Within r²SCAN, rhombohedral gadolinium scandate [R-3, #148] is found to have a stiffness matrix element C11 of 276 GPa, a stiffness matrix element C12 of 142 GPa, a stiffness matrix element C13 of 102 GPa, a stiffness matrix element C33 of 209 GPa, a stiffness matrix element C44 of 68.0 GPa and a stiffness matrix element C14 of 8.1 GPa.
triclinic C18H13Br3N2O [P-1, #2] was studied in r2SCAN+rVV10, where its effective mass of conduction electrons along a direction inclined 13° to the reciprocal lattice vector a* equals 2.5 m0 and its m_e* at 11° from c equals 12 m0.
Within r²SCAN, cubic perovskite CsYbF3 is found to have an electric field gradient V_zz at Cs of 0.00 ×10²¹ V/m², an electric field gradient V_zz at Yb of 0.00 ×10²¹ V/m², an electric field gradient V_zz at F of 1.63 ×10²¹ V/m² and an EFG asymmetry parameter η at the F site of 0.00.
Within r²SCAN, V3MoCr4 [Pmmm] is found to have a ρ_calc of 7.30 g/cm³.
cubic cobalt monoxide [Fm-3m, #225] was studied in r2SCAN+U, where its volume equals 9.7 Å³ per atom. Experiment gives CoO (I4/mmm) a volume of 9.58 Å³/atom (diffraction).
monoclinic Ca2Fe(BO3)2 [C2/m, #12] was studied in r2SCAN+U, where its m_e* at 12° from c equals 13 m0 and its electron effective mass along [010] equals 29 m0.
tetragonal Ti2Co8Zn3InGa2 [I4/mmm, #139] was studied in GGA-PBEsol, where its formation energy equals -0.27 eV per atom.
Within r²SCAN, dilute-limit Sn incorporation in half-Heusler MnAuSb (remark: it replaces Sb) is found to have a solution energy at the solubility limit of -0.26 eV and a solute relaxation volume of -1.7 Å³ per solute atom.
Within r²SCAN, Ag2VO2(AsO4) [P-1] is found to have a number of electrons in occupied 4d states per Ag atom of 9.8, an Ag 4d-band center vs. VBM (occupied states) of -1.70 eV, a number of electrons in occupied 3d states per V atom of 2.9, a V 3d-band center vs. VBM (occupied states) of -4.14 eV, a number of electrons in occupied 4s states per As atom of 0.5 and an As 4s-band center vs. VBM (occupied states) of -9.59 eV.
amorphous In77Sn17Ga6 oxide was studied in r2SCAN+rVV10 (remark: a learned potential made the glass; this method failed its lab check; its conductivities tend to be low), where its AF thermal conductivity at 100 K equals 0.450 W/mK, its AF thermal conductivity at 150 K equals 0.589 W/mK, its AF thermal conductivity at 200 K equals 0.686 W/mK, its AF thermal conductivity at 250 K equals 0.753 W/mK, its AF thermal conductivity at 400 K equals 0.855 W/mK and its AF thermal conductivity at 500 K equals 0.885 W/mK.
Ag2GaCrO4 [P2/m] was studied in r2SCAN+U, where its ρ_calc equals 6.95 g/cm³ and its ΔE vs. competing phases equals 1 meV per atom.
LaZnSi [P-6m2] was studied in r²SCAN, where its volume equals 22.6 Å³ per atom.
Within HSE06 with spin–orbit coupling, n-type carriers in tetragonal HfTi2Ni4Sb4 [I-42m, #121] is found to have a max. power factor/τ (T = 300 K) of 10 ×10¹⁰ W/(m K² s), a max. power factor/τ (T = 600 K) of 32 ×10¹⁰ W/(m K² s) and a max. power factor/τ (T = 900 K) of 56 ×10¹⁰ W/(m K² s).
orthorhombic Zr2Rh5Sn [Pbam, #55] was studied in r²SCAN, where its theoretical E_g^SOC equals 0.00 eV.
A substitutional rhodium impurity at the iridium site in tetragonal Mn4IrCoSi2 [P-4m2, #115] (substitution level 1/4) was studied in GGA-PBEsol, where its unit-cell parameter a equals 3.999 angstrom, its c-axis length equals 5.655 angstrom, its average distance from the dopant site to its 8 nearest neighbors equals 2.479 angstrom and its lattice volume change on a per-atom basis equals -0.181 %.
Within HSE06, In2Al5P3As4 [R3m] (-1.5% uniaxial strain along [0001]) is found to have a theoretical smallest direct gap of 2.398 eV.